DFT results

* SrPtP2 (P2/m): PET-OMAD, quasi-harmonic to first order, at constant pressure (on a structure that the potential relaxed and DFT didn't) heat capacity at constant pressure at 300 K by a learned potential 91.6 J/(mol K)
* BaPd5P3 (Cmcm): a learned potential, quasi-harmonic to first order, at constant pressure, on a structure that the potential relaxed and DFT didn't heat capacity at constant pressure at 300 K by a learned potential 215.1 J/(mol K)
* DyWN2 (C2/m): PET-OMat, quasi-harmonic to first order, at constant pressure (on a structure that the potential relaxed and DFT didn't) heat capacity at constant pressure at 300 K by a learned potential 78.8 J/(mol K)
* BaEuS6 (P-4): PET-OMat, quasi-harmonic to first order, at constant pressure (on a structure that the potential relaxed and DFT didn't) heat capacity at constant pressure at 300 K by a learned potential 194.4 J/(mol K)
* defect chalcopyrite CdIn2Te4 (I-4): a learned potential, quasi-harmonic to first order, at constant pressure, on a structure that the potential relaxed and DFT didn't heat capacity at constant pressure at 300 K by a learned potential 170.8 J/(mol K)
* TaSbO4F2 (I2_12_12_1): PET-OMAD, quasi-harmonic to first order, at constant pressure (on a structure that the potential relaxed and DFT didn't) heat capacity at constant pressure at 300 K by a learned potential 155.2 J/(mol K)
* Al5Si5C6N4 (P3m1): a learned potential, quasi-harmonic to first order, at constant pressure, on a structure that the potential relaxed and DFT didn't heat capacity at constant pressure at 300 K by a learned potential 292 J/(mol K)
* rhabdophane-type LaPO4: PET-MAD, quasi-harmonic to first order, at constant pressure (on a structure that the potential relaxed and DFT didn't) heat capacity at constant pressure at 300 K by a learned potential 105.0 J/(mol K); vs experiment: LaPO4 (P21/c): heat capacity 101.3 J/(mol K) (298 K, calorimetry)
* BaSb2O6 (P-31m): PET-MAD, quasi-harmonic to first order, at constant pressure, on a structure that the potential relaxed and DFT didn't heat capacity at constant pressure at 300 K by a learned potential 170.1 J/(mol K)
* skutterudite SrOs4Sb12: a learned potential, quasi-harmonic to first order, at constant pressure, on a structure that the potential relaxed and DFT didn't heat capacity at constant pressure at 300 K by a learned potential 413 J/(mol K)
* ScNbSnB2 (P3m1): a learned potential, quasi-harmonic to first order, at constant pressure, on a structure that the potential relaxed and DFT didn't heat capacity at constant pressure at 300 K by a learned potential 96.5 J/(mol K)
* Y2CI (P6_3/mmc): PET-OMAD, quasi-harmonic to first order, at constant pressure (on a structure that the potential relaxed and DFT didn't) heat capacity at constant pressure at 300 K by a learned potential 92.8 J/(mol K)
* ScFeGe (P-62m): PET-OMat, quasi-harmonic to first order, at constant pressure, on a structure that the potential relaxed and DFT didn't heat capacity at constant pressure at 300 K by a learned potential 70.5 J/(mol K)
* Sc4Ru7Ge6 (Im-3m): PET-OMAD, quasi-harmonic to first order, at constant pressure, on a structure that the potential relaxed and DFT didn't heat capacity at constant pressure at 300 K by a learned potential 403 J/(mol K)
* ThRuPN (P4/nmm): PET-MAD, quasi-harmonic to first order, at constant pressure (on a structure that the potential relaxed and DFT didn't) heat capacity at constant pressure at 300 K by a learned potential 86.0 J/(mol K)
* Zr5Hg3N (P6_3/mcm): a learned potential, quasi-harmonic to first order, at constant pressure, on a structure that the potential relaxed and DFT didn't heat capacity at constant pressure at 300 K by a learned potential 211.5 J/(mol K)
* Ga5Si11As4 (P-4m2): a learned potential, quasi-harmonic to first order, at constant pressure, on a structure that the potential relaxed and DFT didn't heat capacity at constant pressure at 300 K by a learned potential 430 J/(mol K)
* Na2AgBi (Cmcm): PET-OMAD, quasi-harmonic to first order, at constant pressure (on a structure that the potential relaxed and DFT didn't) heat capacity at constant pressure at 300 K by a learned potential 101.6 J/(mol K)
* Rb2CaVF6 (Fm-3m): PET-OMat, quasi-harmonic to first order, at constant pressure (on a structure that the potential relaxed and DFT didn't) heat capacity at constant pressure at 300 K by a learned potential 230 J/(mol K)
* HoTlIn6 (P4/mmm): a learned potential, quasi-harmonic to first order, at constant pressure, on a structure that the potential relaxed and DFT didn't heat capacity at constant pressure at 300 K by a learned potential 205.6 J/(mol K)
* Y2Cu2In (P4/mbm): a learned potential, quasi-harmonic to first order, at constant pressure, on a structure that the potential relaxed and DFT didn't heat capacity at constant pressure at 300 K by a learned potential 123.0 J/(mol K)
* CaMgP2Se6 (Pc): a learned potential, quasi-harmonic to first order, at constant pressure, on a structure that the potential relaxed and DFT didn't heat capacity at constant pressure at 300 K by a learned potential 231 J/(mol K)
* Y2Nb3Ge4 (P2_1/c): a learned potential, quasi-harmonic to first order, at constant pressure, on a structure that the potential relaxed and DFT didn't heat capacity at constant pressure at 300 K by a learned potential 211.5 J/(mol K)
* LiBaSb (P6_3/mmc): PET-OMAD, quasi-harmonic to first order, at constant pressure (on a structure that the potential relaxed and DFT didn't) heat capacity at constant pressure at 300 K by a learned potential 71.4 J/(mol K)
* Li4MnRh6P6 (Im-3m): a learned potential, quasi-harmonic to first order, at constant pressure, on a structure that the potential relaxed and DFT didn't heat capacity at constant pressure at 300 K by a learned potential 376 J/(mol K)
* AlB2-type ZrB2: a learned potential, quasi-harmonic to first order, at constant pressure, on a structure that the potential relaxed and DFT didn't heat capacity at constant pressure at 300 K by a learned potential 48.3 J/(mol K); vs experiment: heat capacity 11.53 cal/(mol K) (single crystal, 298.15 K)
* MgIrZn2 (I4/mmm): a learned potential, quasi-harmonic to first order, at constant pressure, on a structure that the potential relaxed and DFT didn't heat capacity at constant pressure at 300 K by a learned potential 95.6 J/(mol K)
* AgGaI4 (I-4): a learned potential, quasi-harmonic to first order, at constant pressure, on a structure that the potential relaxed and DFT didn't heat capacity at constant pressure at 300 K by a learned potential 150.6 J/(mol K)
* K2LiVF6 (Fm-3m): PET-OMat, quasi-harmonic to first order, at constant pressure (on a structure that the potential relaxed and DFT didn't) heat capacity at constant pressure at 300 K by a learned potential 239 J/(mol K)
* Li5Pt6P6 (Im-3m): a learned potential, quasi-harmonic to first order, at constant pressure, on a structure that the potential relaxed and DFT didn't heat capacity at constant pressure at 300 K by a learned potential 384 J/(mol K)
* CaIr2SiP (I4mm): a learned potential, quasi-harmonic to first order, at constant pressure, on a structure that the potential relaxed and DFT didn't heat capacity at constant pressure at 300 K by a learned potential 112.5 J/(mol K)
* GdCo4B4 (P4_2/n): a learned potential, quasi-harmonic to first order, at constant pressure, on a structure that the potential relaxed and DFT didn't heat capacity at constant pressure at 300 K by a learned potential 171.9 J/(mol K)